ZnMg$_{2}$ (I4/mcm) was studied in DFT (r2SCAN), where its unscreened Drude plasma energy equals 7.43 eV, its smallest eigenvalue of the unscreened plasma frequency tensor equals 7.32 eV, its lowest plasmon excitation energy equals 11.60 eV, its −ε$_{1}$/ε$_{2}$ at 633 nm equals 1.8, its solar absorptance α$_{s}$ (opaque) equals 15 % and its VLT (10 nm film) equals 19 %. The 119Sn Mössbauer spectrum of GaSnAsO6 (P-31c) was studied in DFT (r2SCAN), where its isomeric shift of Sn referred to CaSnO$_{3}$ or SnO$_{2}$ equals 0.01 mm/s, its Sn quadrupole splitting equals 0.15 mm/s, its V$_{zz}$(Sn) equals -1.79 ×10²¹ V/m² and its (V$_{xx}$ − V$_{yy}$)/V$_{zz}$ at the Sn site equals 0.00. Within DFT (r2SCAN), GaHf6N3 (P21/m) is found to have a V$_{zz}$(Ga) of 10.4 ×10²¹ V/m², a (V$_{xx}$ − V$_{yy}$)/V$_{zz}$ at the Ga site of 0.40, a Ga NQCC (absolute value) of 43.1 MHz and a highest Ga NQR frequency of 22.1 MHz. Within r²SCAN+rVV10, Rb2KInSb2 (Ibam) is found to have a mean atomic volume of 40.0 A^3/atom. Within DFT (r2SCAN), SrIrPdSi2 (I-4m2) is found to have an E$_{form}$ of -0.81 eV per atom. A (001) slab of ScRa$_{5}$O$_{6}$ (C2/m) was studied in DFT (r2SCAN), where its γ$_{surf}$ equals 0.08 J/m2. Within r²SCAN+rVV10, Cs2TiCl6 (Fm-3m) is found to have a V$_{zz}$(Cs) of 0.00 ×10²¹ V/m², a V$_{zz}$(Ti) of 0.00 ×10²¹ V/m², a V$_{zz}$(Cl) of 7.86 ×10²¹ V/m², a (V$_{xx}$ − V$_{yy}$)/V$_{zz}$ at the Cl site of 0.00, a Cl NQCC (absolute value) of 15.5 MHz and a highest Cl NQR frequency of 7.76 MHz. a P4$_{2}$/nmc hafnium oxide (101)/P6$_{3}$/mmc molybdenum disulfide (0001) stack was studied in r²SCAN+rVV10, where its ideal work of separation equals 0.360 J/m2, its shortest nearest-neighbour distance across the interface equals 2.92 Å and its dipole potential step across the interface equals 0.0316 eV. A Si substitutional on Sb in SrBa$_{3}$Sb$_{2}$O$_{9}$ (P$\bar{1}$) (Wyckoff 2i, x = 0.36, y = 0.69, z = 0.16, growth conditions giving the defect its lowest formation energy) was studied in r²SCAN with HSE06 band edges, where its formation energy at the VBM for charge state 0 equals 2.32 eV and its formation energy at the VBM for charge state -1 equals 4.30 eV. Within DFT (PBEsol), uranium diantimonide (Pnma) (remark: doubtful: differences from other cells or methods may come from unequal k-meshes, smearings or other settings) is found to have a spin polarization near the Fermi level of 82.66 %. Within r²SCAN+rVV10, C10H7Br5O2 (Cc) is found to have an occupation n_2p per C atom of 2.6, a VBM-referenced center of mass of the occupied C 2p partial DOS of -4.98 eV, an occupation n_1s per H atom of 0.7, a VBM-referenced center of mass of the occupied H 1s partial DOS of -4.92 eV, an occupation n_2p per O atom of 4.5 and a VBM-referenced center of mass of the occupied O 2p partial DOS of -3.79 eV. Within hybrid DFT (HSE06), behoite (beryllium hydroxide) is found to have a computed smallest valence-to-conduction band separation at the same k-point of 7.48 eV and a computed E$_{g}$^SOC of 7.48 eV. Within hybrid DFT (HSE06), ordered In$_{0.2}$Al$_{0.8}$As$_{0.2}$Sb$_{0.8}$ (R3m) is found to have a computed band gap of 0.55 eV. Within DFT (r2SCAN), orthorhombic chrome carbide is found to have a Cr spin magnetic moment m$_{s}$ of 1.62 μ_B. Within DFT (r2SCAN), a (110) slab of Fe$_{5}$Si$_{3}$ (Im$\bar{3}$m) (outermost layer Fe$_{3}$Si, subsurface Fe$_{2}$Si$_{2}$ and, on the other side, outermost layer Fe$_{2}$Si$_{2}$, subsurface Fe$_{3}$Si) is found to have an averaged surface energy E$_{surf}$ of 2.02 J/m2 and an azimuthally averaged mean surface stress (tensile > 0) of 1.4 N/m. A (010) slab of VTiO$_{4}$ (P2$_{1}$/m) (3.7 Å thick film) was studied in DFT (r2SCAN), where its γ$_{surf}$ equals 0.41 J/m2. Within DFT (r2SCAN), magnesium fluoride (I4$_{1}$/amd) is found to have a Fröhlich α (electrons) of 3.27, an electron polaron stabilization energy of 237 meV, a m*$_{pol}$ (electron) of 1.1 m₀, a Fröhlich α (holes) of 12.2 and an average ħω_LO of 69 meV. Co$_{2}$SrO$_{4}$ (P2$_{1}$/m) (300 K) was studied in r²SCAN+U, where its third-order anharmonic force in classically sampled thermal configurations as a percent of the harmonic force equals 13, its 100 × τ$_{4ph}$⁻¹/τ$_{total}$⁻¹ for heat-carrying modes equals 3 and its percent of lattice heat conduction due to interband phonon tunneling equals 1. Ga$_{3}$CuO$_{6}$ (P2$_{1}$/m) was studied in DFT (r2SCAN), where its E$_{form}$ equals -1.66 eV per atom. C$_{14}$H$_{32}$N$_{2}$O$_{8}$P$_{2}$ (P$\bar{1}$) was studied in r²SCAN+rVV10, where its electron effective mass m$_{e}$* at 15° to [111] equals 2.0 m₀, its electron effective mass m$_{e}$* at 4° to [1$\bar{1}$$\bar{1}$] equals 2.8 m₀ and its electron effective mass m$_{e}$* at 20° to [01$\bar{1}$] equals 12 m₀. ordered Rb$_{0.5}$K$_{0.25}$Na$_{0.25}$Pb (Cmcm) was studied in DFT (r2SCAN), where its V$_{zz}$(Rb) equals -1.51 ×10²¹ V/m², its (V$_{xx}$ − V$_{yy}$)/V$_{zz}$ at the Rb site equals 0.10, its Rb NQCC (absolute value) equals 4.86 MHz, its highest Rb NQR frequency equals 2.44 MHz, its V$_{zz}$(K) equals -0.97 ×10²¹ V/m² and its (V$_{xx}$ − V$_{yy}$)/V$_{zz}$ at the K site equals 0.76. Mg2ZnN2 (I4/mmm) (at 300 K) was studied in DFT (r2SCAN), where its lattice thermal conductivity along the a axis within a single 100 nm grain equals 10 W/m-K, its lattice thermal conductivity along the b axis within a single 100 nm grain equals 10 W/m-K and its lattice thermal conductivity κ$_{L}$ of an individual 100 nm crystallite along the c axis equals 12 W/m-K. Within LAK, VNa$_{3}$B$_{6}$O$_{13}$ (P2$_{1}$2$_{1}$2$_{1}$) is found to have a cell length a of 7.631 Å, a lattice parameter b of 10.193 Å and a c of 12.412 Å. Experimentally, it has a = 7.736, b = 10.188, c = 12.57 Å (273 K, diffraction, on the paper's own axes). Cs3Ba2NpS6 (C2/m) was studied in r²SCAN+rVV10, where its Np–S nearest-neighbor distance equals 2.65 Å, its Ba–S nearest-neighbor distance equals 3.14 Å and its Cs–S nearest-neighbor distance equals 3.43 Å. Zn$_{5}$Ba (Pnma) was studied in DFT (r2SCAN), where its Ba 5d partial density of states at the Fermi level per eV per Ba atom equals 0.92 and its Zn 3d partial density of states at the Fermi level per eV per Zn atom equals 0.007. Within DFT (r2SCAN), V$_{2}$AmBiO$_{8}$ (I$\bar{4}$m2) is found to have a valence-band hole effective mass within the ab plane of 26 m₀ and a c-axis hole effective mass of 8.8 m₀. Within r²SCAN+rVV10, P2S7 (P21/c) (at 300 K) is found to have an upper cut-off frequency enclosing 50% of the integrated spectral thermal conductivity κ(ω) for 100 nm grains of 40 cm^-1 and an upper cut-off frequency enclosing 90% of the integrated spectral thermal conductivity κ(ω) for 100 nm grains of 208 cm^-1. Cu$_{2}$Ba$_{3}$O$_{6}$ (Cmmm) was studied in HSE06+D3, where its computed smallest valence-to-conduction band separation at the same k-point equals 2.02 eV, its computed E$_{g}$^SOC equals 1.89 eV, its ρ$_{calc}$ equals 5.92 g/cm^3 and its E$_{compound}$ − E$_{competing}$ phases equals 105 meV per atom. SnGaPd$_{4}$Mn$_{2}$ (R$\bar{3}$m) was studied in DFT (r2SCAN), where its imaginary part of the dielectric constant due to interband transitions at 3 eV equals 8.7 and its imaginary part of the dielectric constant due to interband transitions at 5 eV equals 9.1. Within hybrid DFT (HSE06), HfTiRu2H6 (Amm2) is found to have a largest unsigned sphere-projected magnetic moment among titanium sites of 0.27 μ_B. Ga$_{3}$Ni$_{12}$Fe (P4/mmm) was studied in DFT (r2SCAN), where its ⟨V$_{Bader}$⟩(Fe) equals 10.0 Å³, its ⟨V$_{Bader}$⟩(Ni) equals 11.1 Å³ and its ⟨V$_{Bader}$⟩(Ga) equals 11.0 Å³. Ag$_{4}$SbSe$_{4}$ (C2/m) was studied in r²SCAN+rVV10, where its E$_{form}$ equals -0.10 eV per atom.